Formula	Space group	Case	Method	Result	experiment
cristobalite-type BPO4	I-4	-	HSE	theoretical energy band gap 9.53 eV	-
La4N3	R-3m, no. 166	-	r²SCAN+rVV10	number of interstitial electrons per formula unit 0.15	-
BiHfIrO6	P-31c, no. 163	at 600 K	r²SCAN	median mean free path Λ of thermal energy carriers 6.2 nm; median group speed of heat-conducting phonon modes 2.0 km/s; τ_median of heat-conducting phonons 2.9 ps	-
SrLa3Ti4O12	P1, no. 1	-	r²SCAN+U shifted to the HSE06 gap	static refractive index n(0) 2.44; clamped-ion dielectric permittivity ε(∞) 5.97; n(589 nm) 2.06; zero-frequency electronic birefringence Δn(0) 0.080; Δn(589 nm) 1.014; photon energy at which the direct absorption coefficient reaches 1 μm⁻¹ 1.72 eV	-
ML WSe2 supported on ZrSiSe	-	-	r²SCAN+rVV10	unrelaxed work of separation W_sep 0.291 J m⁻²; interfacial spacing 3.45 angstrom; WF of the contact 4.96 eV; sheet-induced vacuum level shift 0.00608 eV	-
MnCoB2	Pmc2_1, no. 26	-	r²SCAN	net magnetic moment μ 0.58 μB/atom	Co0.5Mn0.5B (alloy, Pnma): saturation moment per atom = 0.4245 μB (VSM)
AgTcH2Cl8	P-1, no. 2	-	r²SCAN+rVV10 shifted to the HSE06 gap	theoretical onset–gap separation (E_onset − E_gap) 0.02 eV; photon energy at which the direct absorption coefficient reaches 10 μm⁻¹ 1.10 eV; α_direct at λ = 589 nm 10 per μm; maximum theoretical PV efficiency for a 0.5-micrometer-thick absorber (direct absorption only) 31.0 %	-
Ti2IrAl	F-43m, no. 216	-	r²SCAN	Re(ε) at 633 nm 24; ε″(633 nm) 31	-
BaCuAs	P6_3/mmc, no. 194	-	DFT-LDA	cell volume per atom 23.6 A^3/atom	-
Ca3P4	Fdd2, no. 43	electrons as charge carriers	HSE06+SOC	highest power factor normalised by the relaxation time at room temperature 15 ×10¹⁰ W/(m K² s); highest power factor normalised by the relaxation time at 600 K 31 ×10¹⁰ W/(m K² s); highest power factor normalised by the relaxation time at 900 K 45 ×10¹⁰ W/(m K² s)	-
HfSeS	P21/m	-	r²SCAN	non-SOC r2SCAN band gap 1.03 eV	-
Nb2Co2InSb	I-42d, no. 122	-	r²SCAN	shortest Co–Sb bond length 2.52 angstrom; shortest Nb–Co bond length 2.54 angstrom; shortest Co–In bond length 2.61 angstrom	-